compound  symmetry  case  theory  remark  result  measured
AuCu5Pd6  Cmmm, No. 65  -  r2SCAN  -  free-carrier plasma energy without interband screening 5.40 eV; lowest bare plasma energy over all polarisations 5.23 eV; localized surface plasmon resonance quality factor −ε1/ε2 at 633 nm 0.45; opaque-surface solar absorptance α_sol 35 %; visible transmittance T_vis at a film thickness of 10 nm 26 %; hyperbolic spectral bandwidth Δ(ħω) 0.00 eV  -
NpNaK2F6  P21/c, No. 14  -  r2SCAN  -  shortest Na–F distance 2.30 Å; shortest Np–F distance 2.30 Å; shortest K–F distance 2.63 Å  -
RuCrGdO6  Cc, No. 9  -  r2SCAN+U  -  net magnetization 0.00 μB/atom  -
BiTlKF6  Pc, No. 7  -  r2SCAN  -  cell volume per atom 16.8 A^3/atom  -
ZnBa2AsN  P21/m, No. 11  -  r2SCAN+rVV10  -  stiffness coefficient c44 31.2 GPa; stiffness coefficient c55 24.1 GPa; stiffness coefficient c66 20.6 GPa; stiffness coefficient c15 1.4 GPa; stiffness coefficient c25 0.5 GPa; stiffness coefficient c35 9.0 GPa  -
La4BiTe3  I4/mmm  -  r2SCAN+rVV10  -  mean Bader atomic volume of lanthanum 24.9 Å3; mean Bader atomic volume of bismuth 45.9 Å3; mean Bader atomic volume of tellurium 43.2 Å3  -
Cu3Rh2Ni4  C2/m, No. 12  -  r2SCAN  -  net magnetization 0.52 μB/atom  -
MnBa2O3  C2/c, No. 15  -  MACE-MPA-0 (machine-learned potential)  not the ground state  Hill-averaged shear modulus GH 29.62 GPa; VRH Young's modulus 76.43 GPa; polycrystalline Poisson's ratio ν (Hill average) 0.290  -
In2BaP2  R-3m, No. 166  -  r2SCAN  -  mh* (harmonic average over directions) 0.116 m_0; Hill-averaged shear modulus GH 34.30 GPa; VRH Young's modulus 84.68 GPa; elastic stiffness c11 103.0 GPa; elastic stiffness c12 23.73 GPa  -
Nb4Ti2C3S3  C2/c, No. 15  -  r2SCAN  -  stiffness coefficient c11 341 GPa; stiffness coefficient c12 98.2 GPa; stiffness coefficient c13 130 GPa; stiffness coefficient c22 335 GPa; stiffness coefficient c23 133 GPa; stiffness coefficient c33 356 GPa  -
InSbS4  P2/m, No. 10  -  HSE06 + SOC  -  intrinsic conductivity per unit relaxation time (σ/τ) at T = 600 K 0.00014 ×10¹⁸ per Ω m s; intrinsic conductivity per unit relaxation time (σ/τ) at T = 900 K 0.0095 ×10¹⁸ per Ω m s  -
Ga2Au2ScCa  P-3m1, No. 164  at p = 4 GPa  PET-OMAD-S (machine-learned potential)  -  cell volume per atom 18.7 A^3/atom  -
CrDyO3  Pnma, No. 62  at a temperature of 600 K  r2SCAN+U  -  lattice thermal conductivity κL of an individual 100 nm crystallite along the a axis 3.3 W/mK; b-axis lattice thermal conductivity of a single 100 nm grain 3.1 W/mK; c-axis lattice thermal conductivity of a single 100 nm grain 3.0 W/mK  -
Nd3FeO6  Cmc21  -  r2SCAN  4f moments left out  net magnetization 0.50 μB/atom  -
F-43m AlSb(110) on C2/c Nb2O5(100)  -  -  r2SCAN+rVV10 with HSE06 band edges  -  VBM of the film relative to the substrate 3.39 eV; CBM of the film relative to the substrate 0.83 eV  -
GaInS3  Cc, No. 9  -  HSE06  -  calculated minimum vertical gap between the valence and conduction bands 2.38 eV  GaInS3 (P61): band gap = 2.73 eV (imaging spectroscopic ellipsometry)